Simulation summary

compound	space group	case	method	remark	average volume per atom [Å3/atom]	experimental value
Al2GaP3	P3m1, trigonal	-	DFT (LDA)	-	20.1	-
C14H14N4O2	P-1	-	r2SCAN+rVV10	-	8.9	-
NiTaMgLiK4As4	I222, orthorhombic	-	DFT-r2SCAN	-	24.5	-
AlRh3	P63/mmc, hexagonal	-	r2SCAN+SOC	-	13.7	-
bismuth tungstate	C2/m, monoclinic	uniaxial strain ∥ [010]: -3%	DFT-r2SCAN	-	13.8	unstrained Bi2WO6 (C2/m): volume 14.40 Å³/atom (diffraction)
LuTmCl6	C2, monoclinic	-	DFT-r2SCAN	-	30.5	-
Ti2PuBaO6	Pmmm, orthorhombic	-	r2SCAN+U	-	12.4	-
Sr2AgAu2	P4/mbm	-	DFT-r2SCAN	-	27.1	-
GaAgI4	I-4, tetragonal	3 GPa	PET-OMAD-S (machine-learned potential)	-	32.0	-
SrCa2CdO4	R-3m	-	DFT-r2SCAN	-	14.3	-
BiZr6Ti	R-3, rhombohedral	-	DFT-PBEsol	-	21.7	-
LiLuCaS3	C2/m, monoclinic	-	DFT-r2SCAN	-	20.5	-
Cu3V	Fm-3m, cubic	-	PET-OMat-S (machine-learned potential)	-	12.2	-
Zr2PtAl3	R-3m	-	DFT-r2SCAN	-	17.2	-
V2TiGeN	Cmcm, orthorhombic	non-spin-polarized	DFT-r2SCAN	-	12.1	-
Cr3AlZn2Se8	R-3m, rhombohedral	-	DFT-r2SCAN	-	21.0	-
Cu10La12O31	C2, monoclinic	-	DFT-r2SCAN	-	14.3	-
Cu2YMg	P63/mmc, hexagonal	20 GPa	DFT-r2SCAN	-	15.4	-
BaSr3Te4	Pm-3m	-	vdW-DF-cx	-	38.0	-
GaRh5Y2B2	P4/mbm, tetragonal	-	DFT-r2SCAN	-	14.1	-
CaHgCl2	R-3m	-	DFT-r2SCAN	-	32.9	-
Mn23Th6	Fm-3m, cubic	-	DFT-r2SCAN	-	18.3	volume 16.93 Å³/atom (diffraction)
Co2Fe8Si	C2/m, monoclinic	-	DFT-r2SCAN	-	11.4	-
Al3Ni5	Cmmm, orthorhombic	(100) plane strained biaxially by -1%	OFR2	-	11.2	-
CoTi4S8	C2/m, monoclinic	-	DFT-r2SCAN	doubtful	17.7	-
WBaNa2F8	P-1, triclinic	-	r2SCAN+U	-	15.9	-
osmium disilicide	P4/mmm, tetragonal	-	r2SCAN+rVV10	-	14.5	-
CsVS3	C2221	-	DFT (LDA)	-	22.9	-
InCs3Sb2	Ibam, orthorhombic	-	r2SCAN+rVV10	-	46.1	-
Y2Ru2O7	Fd-3m	-1% uniaxial strain along [001]	PET-OMat-S (machine-learned potential)	-	12.0	-
Mn3GeC	Pm-3m, cubic	-	DFT-r2SCAN	-	12.8	Mn3GeC (I4/mcm): volume 11.68 Å³/atom (diffraction)
ScOsGe2	Pbam	-	DFT-r2SCAN	-	16.4	-